Ge1 Hf1 O4 (I4$_1$/a); PBE+D3; volume per atom: 10.5 A^3/atom [experiment: volume = 10.34 Å³/atom (diffraction)]
Cu4 O1 S3 (I-42m), at 5 GPa; MS1; volume per atom: 15.1 A^3/atom
(Cu$_x$In$_{1-x}$)$_2$O (x = 0.625) (Pn-3m), configurationally random alloy; r²SCAN (remark: The cell didn't keep the structure that is given, since its atoms moved up to 2.3 Å from their sites and it was strained by 8%, so its values are those of a distorted form); volume per atom: 15.5 A^3/atom
Cl4 Cs2 I2 Sn1 (I4/mmm); MACE-MPA-0 (machine-learned potential); volume per atom: 39.2 A^3/atom